Simulation summary

Within hybrid DFT (HSE06), lithium gallate (I-42d, no. 122) is found to have a V/N of 10.8 A^3/atom. Experimentally, LiGaO2 (Pna21) has a volume of 10.75 Å³/atom (diffraction).
As<sub>2</sub>GaMnO<sub>8</sub> (I-4, no. 82) was studied in hybrid DFT (HSE06), where its HSE06 Young's modulus equals 44 GPa, its G-modulus equals 18.5 GPa, its K<sub>HSE06</sub> equals 23 GPa and its polycrystalline Poisson's ratio equals 0.185.
An Al<sub>Ta</sub><sup>×</sup> center in Al<sub>3</sub>C<sub>3</sub>Hf<sub>4</sub>Ta<sub>2</sub> (C2/c, no. 15) (supercell of 24 atoms) was studied in DFT (r2SCAN), where its average nearest-neighbor outward relaxation at the defect site equals 0.010 Å and its maximum displacement of a host atom from its unrelaxed position equals 0.036 Å.
a film of Ho (10-10) on AlInP<sub>2</sub> (100) [zincblende (110)] was studied in r²SCAN+rVV10 (remark: this method failed a lab check: work of separation), where its W<sub>sep</sub> equals 2.40 J m-2.